## F6FrNp (space group P-1)
r²SCAN+U results
average volume of francium atoms by Bader partitioning: 40.4 Å3
average volume of neptunium atoms by Bader partitioning: 15.1 Å3
average volume of fluorine atoms by Bader partitioning: 17.6 Å3

## S (space group P3121), NM calculation
r²SCAN+rVV10 results
mean atomic volume: 25 Å³ per atom
measured: S (Fddd): volume = 25.76 Å³/atom (298 K, diffraction)

## A-type Pr2O3 (space group P-3m1)
r²SCAN shifted to the HSE06 gap results
remark: 4f levels left out
threshold energy for direct absorption of 1 per micrometer: 5.77 eV
theoretical E_onset − Eg: 0.59 eV
threshold energy for direct absorption of 10 per micrometer: 5.93 eV
direct contribution to the absorption coefficient at 589 nm: 0.00 per μm
ideal PCE at 0.5 μm absorber thickness (direct transitions only): 0.0 %

## AsBaP2 (space group P-1)
mBEEF results
theoretical electronic band gap: 1.1 eV

## Cs2PuO3 (space group Cmc21)
r²SCAN shifted to the HSE06 gap results
RI (long-wavelength limit): 1.84
ion-clamped dielectric constant: 3.39
index of refraction n for 589 nm light: 1.88
long-wavelength birefringence: 0.098
birefringence (λ = 589 nm): 0.118
Abbe number: 28

## Ba3F2Lu2O5 (space group I4/mmm)
r²SCAN results
theoretical electronic band gap: 3.9 eV

## HoRb2SmTe4 (space group P2/m)
r²SCAN+rVV10 shifted to the HSE06 gap results
remark: 4f levels left out
theoretical E_onset − Eg: 0.84 eV
threshold energy for direct absorption of 10 per micrometer: 2.85 eV
direct contribution to the absorption coefficient at 589 nm: 0.060 per μm
ideal PCE at 0.5 μm absorber thickness (direct transitions only): 7.4 %

## Ca4CdPb2 (space group R-3m)
N12 results
remark: without LO-TO splitting
highest-frequency Γ mode without LO–TO splitting: 177 1/cm